Calculated properties

We ran r2SCAN+SOC on tetragonal Co2NiZnN (space group P4/mmm) and found that its spin magnetisation is 0.69 T. When C12H21NO4 (space group P1) is calculated with r2SCAN+rVV10, the bulk modulus is 10 GPa. We ran GGA-PBEsol on orthorhombic Fe7Mn (space group Cmmm) and found that its calculated band gap is 0.00 eV. We ran vdW-DF3-opt1 on rhombohedral TaO (space group R-3m) and found that its volume is 10.9 Å³/atom. In the lab, TaO (Fm-3m) shows a volume of 10.81 Å³/atom (diffraction). We ran PBEsol+DMFT on Ti2InN MAX phase (ε_biax = -0.8% in the (10-10) plane) and found that its largest lasting moment of a d shell in the paramagnet is 0.107 μB, its largest instantaneous moment of a d shell is 1.562 μB and its mass enhancement of the quasiparticles is 1.208. When orthorhombic Mn2AmCmO6 (space group Pmn2_1) is calculated with r2SCAN+U, the electrons per atom (filled shells, Cm 6d) is 1.2, the band centre from the Fermi level (filled shells, Cm 6d) is -4.62 eV, the electrons per atom (filled shells, Cm 5f) is 7.1, the band centre from the Fermi level (filled shells, Cm 5f) is -2.12 eV, the electrons per atom (filled shells, O 2p) is 4.9 and the band centre from the Fermi level (filled shells, O 2p) is -4.14 eV. When hexagonal Pt3CrO8 (space group P6_3mc) is calculated with r²SCAN, the net magnetic moment is 0.17 μB/atom. We ran r²SCAN on CoPdAs (space group P4/nmm) and found that its volume is 13.7 Å³/atom. We ran HSE06 on cubic MoSeI (space group F-43m) and found that its calculated least direct gap is 1.83 eV, its calculated band gap with spin-orbit coupling is 1.66 eV and its calculated least direct gap with spin-orbit coupling is 1.76 eV. We ran r²SCAN on cubic K3Ga3Sn12Ge8 (space group Pm-3n) and found that its shear modulus is 27 GPa and its Young's modulus is 68 GPa. We ran HSE06 on Mg on Cu's site next to Na on Cu's site in Cu2O (space group Pn-3m) (remark: the host may rearrange around Mg_Cu–Na_Cu(-1); the host may rearrange around Mg_Cu(-1)) and found that its binding energy (positive if they attract) (Mg_Cu(-1) + Na_Cu(0) → Mg_Cu–Na_Cu(-1)) is 0.73 eV. When hole carriers in monoclinic YGaO3 (space group C2/c) is calculated with r2SCAN+SOC, the Seebeck coefficient at 300 K (doping 1e+18 per cm³) is 629 μV/K, the Seebeck coefficient at 300 K (doping 1e+19 per cm³) is 432 μV/K, the Seebeck coefficient at 300 K (doping 1e+20 per cm³) is 239 μV/K and the Seebeck coefficient at 300 K (doping 1e+21 per cm³) is 83 μV/K. We ran r2SCAN+rVV10 with HSE06 band edges on a film of LaP(100) on YF3(010) and found that its valence offset (film less substrate) is 7.01 eV and its conduction offset (film less substrate) is -3.23 eV. When tetragonal TiPd (space group P4/nmm) is calculated with revTPSS, the mean Fermi velocity is 2.587 10⁵ m/s. We ran r2SCAN+rVV10 on NpI2F (space group R3m) and found that its energy above hull is 0.0 meV/atom, its cohesive energy is 4.56 eV/atom, its density is 7.01 g/cm³ and its formation energy with spin-orbit coupling is -2.314 eV/atom. When monoclinic Sr2Bi2O2Te3 (space group C2/m) (absolute temperature 300 K) is calculated with r2SCAN+rVV10, the frequency below which heat is carried (50%) is 36 cm-1 and the frequency below which heat is carried (90%) is 120 cm-1. We ran PET-MAD-S 1.6 (machine-learned potential) on tetragonal HfNi2Si2 (space group I4/mmm) (at 15 GPa) (remark: without LO-TO splitting) and found that its highest zone-center phonon frequency is 593 cm-1. We ran r²SCAN on hexagonal Zr5PdSb3 (space group P6_3/mcm) and found that its field gradient Vzz (Pd) is 1.02 ×10²¹ V/m², its field gradient's asymmetry (Pd) is 0.00, its quadrupole coupling size (Pd) is 16.4 MHz, its highest NQR line (Pd) is 4.91 MHz, its field gradient Vzz (Sb) is 3.42 ×10²¹ V/m² and its field gradient's asymmetry (Sb) is 0.31. When cubic Sr2AlVO6 (space group Fm-3m) is calculated with r2SCAN+rVV10, the density is 5.35 g/cm³, the energy above competing phases is 47 meV/atom and the cohesive energy is 6.15 eV/atom. When tetragonal Ti2ON (space group P4/mmm) is calculated with r²SCAN, the highest mode slope is 3.3 cm-1/GPa, the highest mode Gruneisen parameter is 1.50, the least Gruneisen parameter of modes from 50 cm-1 is 0.62 and the bulk modulus is 243 GPa. We ran HSE06 on the (100) surface of Rh3In (space group Pmmn) (6.8 Å film) and found that its work function is 4.54 eV. When Rh(001) bonded to SiO2(110) (rutile type) is calculated with r2SCAN+rVV10, the spacing is 1.90 Å. When monoclinic Rb3Np2ZrSe6 (space group C2/m) is calculated with r2SCAN+rVV10, the sizes of spin moments (with spin-orbit coupling, Np) is 3.61 μB, the sizes of spin moments (with spin-orbit coupling, Zr) is 0.49 μB and the net spin moment (with spin-orbit coupling) is 8.75 μB per formula unit. We ran r2SCAN+rVV10 on monoclinic Cs2Tm2US6 (space group C2/m) and found that its mean Bader basin volume (Cs) is 37.1 Å³, its mean Bader basin volume (Tm) is 14.5 Å³, its mean Bader basin volume (U) is 19.6 Å³ and its mean Bader basin volume (S) is 32.5 Å³. When amorphous Si oxynitride with 77% N is calculated with r2SCAN+rVV10 (remark: a learned potential made the glass), the Cahill-Pohl minimum thermal conductivity at 300 K is 1.5 W/(m K), the Cahill-Pohl minimum thermal conductivity at high temperature is 2.2 W/(m K), the longitudinal speed of sound is 9.39 km/s and the transverse speed of sound is 5.42 km/s. When amorphous Ta0.69Zr0.31O2.345 is calculated with r2SCAN+rVV10 (remark: a learned potential made the glass), the density is 7.03 g/cm³. When orthorhombic HfTi2Ir2In3 (space group Amm2) is calculated with r²SCAN, the width of hyperbolic range is 0.00 eV and the mean interband ε2 from 800 to 2500 nm is 50. We ran r²SCAN on tetragonal La4Zn2O (space group I4/mmm) and found that its unscreened plasma energy of free electrons is 2.43 eV, its lowest plasmon is 11.70 eV, its plasmonic quality −ε1/ε2 at 633 nm is 0.01, its sunlight absorbed by an opaque piece is 42 %, its daylight through a 10 nm film is 23 % and its width of hyperbolic range is 0.00 eV. We ran r²SCAN on Li2MgGeS4 (space group Pmn21) and found that its formation energy is -1.20 eV/atom. We ran r²SCAN on orthorhombic Ca2Al2Sn2O9 (space group Pbcn) and found that its elastic constant (C11) is 215 GPa, its elastic constant (C12) is 88.7 GPa, its elastic constant (C13) is 107 GPa, its elastic constant (C22) is 275 GPa, its elastic constant (C23) is 80.1 GPa and its elastic constant (C33) is 171 GPa. When monoclinic MgCd(AsO4)F (space group C2/c) is calculated with r²SCAN (remark: has imaginary modes; without LO-TO splitting), the highest zone-center phonon frequency is 862 cm-1. We ran Stillinger-Weber (force field) on trigonal ZnS (space group P3m1) and found that its volume is 19.7 Å³/atom. Measurements on ZnS (16-layer polytype, P63mc) find a volume of 19.78 Å³/atom (diffraction).